According to HSE06+D3(BJ), Ga4Se3S (#186) has a calculated lowest direct bandgap of 2.000 eV. According to HISS+SOC, BaCu2Se2 (#164) has a calculated lowest direct bandgap of 2.039 eV. As measured, BaCu2Se2 (Pnma) has an optical gap of 1.8 eV (roughly, at room temperature, by optical transmission and diffuse reflectance, on a polycrystal).